Calculated properties

Compound & Space group & Case & Functional & Remark & Result & measured \\
\hline
Mn2SnS4 & I-42m & - & PBEsol & - & magnetization M 0.00 μB/atom & - \\
lithium hexafluoroarsenate (LiAsF$_{6}$) & R-3, #148 & - & r2SCAN & - & E$_{form}$ -2.60 eV/atom & - \\
C & Fd-3m & +0.8% biaxial strain in the (001) plane & PET-OMAD-S (machine-learned potential) & - & directionally averaged lattice thermal conductivity κ$_{L}$ at 300 K 1925 W m⁻¹ K⁻¹; lattice contribution to the thermal conductivity normal to the c axis at 300 K 1930 W m⁻¹ K⁻¹; c-axis lattice thermal conductivity at 300 K 1913 W m⁻¹ K⁻¹; mean κ$_{lat}$ of the monoisotopic crystal at T = 300 K 2593 W m⁻¹ K⁻¹ & unstrained C (diamond, Fd-3m): thermal conductivity = 2000 W/(m K), thermal conductivity = 2000 W/(m K) (293 K) \\
MoReN & P-6m2, #187 & - & r2SCAN & - & magnetization M 0.00 μB/atom & - \\
scandium(III) sulfide (Sc$_{2}$S$_{3}$) & R-3c, #167 & - & HSE06 & - & calculated smallest direct band-gap energy E$_{g}$,dir 2.80 eV & Sc2S3 (Fddd): band gap = 2.8 eV \\
RhSbTe & P2$_{1}$3, #198 & gap: own, wavelength: 589, thickness: 500 & r2SCAN & - & calculated absorption onset relative to the band gap 0.26 eV; calculated E$_{P}$ at the smallest direct gap 0.32 eV; spread in the absorption edge across light polarizations 0.00 eV; absorption coefficient at 589 nm 60.67 per μm; theoretical maximum solar cell efficiency for a film 500 nm thick 13.4 %; refractive index at 589 nm 5.30 & - \\
TlSbTe2 & R-3m & - & PBEsol & - & volume per atom 32.4 Å3/atom & volume = 32.93 Å³/atom (diffraction) \\
zirconium diselenide (ZrSe$_{2}$) & - & freestanding sheet & PET-OMAD-S (machine-learned potential) & - & in-plane ⟨Y$_{2D}$⟩ 59.59 N/m & - \\
Rb3P4F3 & P2/m & - & r2SCAN+rVV10 & - & calculated band gap E$_{g}$ 1.27 eV & - \\
SrGa$_{4}$ & Fmmm, #69 & - & PBE & - & volume per atom 22.1 Å3/atom & SrGa4 (I4/mmm): volume = 21.19 Å³/atom (diffraction) \\
KBiO$_{2}$ & C2/c, #15 & - & r2SCAN & - & high-frequency dielectric constant 3.95; lowest Γ-point optical vibrational wavenumber 66 1/cm; highest zone-centre phonon wavenumber with the longitudinal-optical (LO) correction 590 1/cm; frequency of the softest polar mode 111 1/cm; static birefringence 2.34 & - \\
palladium (Pd) & - & - & PBEsol & doubtful & density of states within about 0.4 eV of the Fermi energy 1.613 states/eV per atom & - \\
Hf$_{2}$Ni & I4/mcm, #140 & - & r2SCAN & - & c-axis resistivity–mean free path product 25.98 10⁻¹⁶ Ω m² & - \\
Rb3VO8 & I-42m & - & PET-OMAD-S (machine-learned potential) & - & single-crystal elastic constant C44 11.50 GPa; Poisson's ratio (Voigt–Reuss–Hill average) 0.306; longitudinal acoustic velocity (polycrystalline average) 3.738 km/s; S-wave velocity of the polycrystalline material 1.975 km/s; elastic-constant Debye temperature T$_{D}$ 262.4 K & - \\
KBa2Al3Si3 & P-62m & - & r2SCAN & - & volume per atom 27.9 Å3/atom & - \\
NaCl-type strontium sulfide & - & at 2 GPa & PBEsol & - & directionally averaged lattice thermal conductivity κ$_{L}$ at 300 K 15.93 W m⁻¹ K⁻¹; mean κ$_{lat}$ of the monoisotopic crystal at T = 300 K 16.11 W m⁻¹ K⁻¹ & - \\
LiAsN$_{2}$ & Pna2$_{1}$, #33 & - & r2SCAN & - & magnetization M 0.00 μB/atom & - \\
RbZnVO4 & P63 & - & PBE & - & E$_{form}$ -2.13 eV/atom & - \\
GdMgGa & P-62m, #189 & - & r2SCAN & - & maximum local moment m$_{max}$ 7.23 μ_B; magnitude of the spin polarisation P at the Fermi energy 20 % & - \\
COSCl2 & P21/c & - & r2SCAN+D4 & - & calculated band gap E$_{g}$ 3.33 eV & - \\
SrAu$_{2}$Ga$_{5}$ & P4mm, #99 & - & r2SCAN+rVV10 & - & E$_{form}$ -0.45 eV/atom & - \\
KBiTe$_{2}$ & R-3m, #166 & - & HSE06 & - & magnetization M 0.00 μB/atom & - \\
Na$_{7}$TlSe$_{2}$ & I4/mmm, #139 & - & r2SCAN+rVV10 & - & crystallographic density D$_{x}$ 3.25 g/cm3; energy relative to the most stable decomposition products 32 meV per atom; energy of cohesion 2.33 eV/atom; total DOS at the Fermi energy 0.21 per eV per atom & - \\
zinc-blende AlAs & F-43m & -1.6% uniaxial strain along [001] & revPBE & - & volume per atom 23.7 Å3/atom & unstrained AlAs (F-43m): volume = 22.67 Å³/atom (diffraction) \\
ordered HfSe$_{1.5}$S$_{1.5}$ & Pm, #6 & freestanding sheet, 2 layers & PBE+D3(BJ) & - & cleaving energy 0.43 J m⁻² & - \\
CaMnZnP$_{2}$ & P2/m, #10 & - & r2SCAN & - & magnetization M 0.00 μB/atom & - \\
AgCuAl & P3m1, #156 & - & PET-OMat-S (machine-learned potential) & without LO-TO splitting & ω$_{max}$(Γ) 309 1/cm & - \\
barium (Ba) & I4/mmm, #139 & - & r2SCAN & - & calculated band gap E$_{g}$ 0.00 eV & Ba (bcc, Im-3m): band gap = 0 eV (a metal, no gap) \\
IrAu$_{3}$Zn$_{5}$ & I4mm, #107 & - & r2SCAN & - & crystallographic density D$_{x}$ 13.72 g/cm3; energy of cohesion 2.97 eV/atom; total DOS at the Fermi energy 0.24 per eV per atom & - \\
CaNi2Si2 & I4/mmm & - & PBE & - & E$_{form}$ -0.63 eV/atom & - \\
cesium bismuthide (Cs$_{3}$Bi) & Cmcm, #63 & - & PBE & - & crystallographic density D$_{x}$ 3.89 g/cm3; energy relative to the most stable decomposition products 137 meV per atom; energy of cohesion 1.39 eV/atom; total DOS at the Fermi energy 0.33 per eV per atom & Cs3Bi (phase not stated): density = 5 g/cm³ (X-ray density) \\
Tl$_{2}$Zn$_{3}$S$_{4}$ & P-4m2, #115 & - & r2SCAN & - & E$_{form}$ -0.75 eV/atom & - \\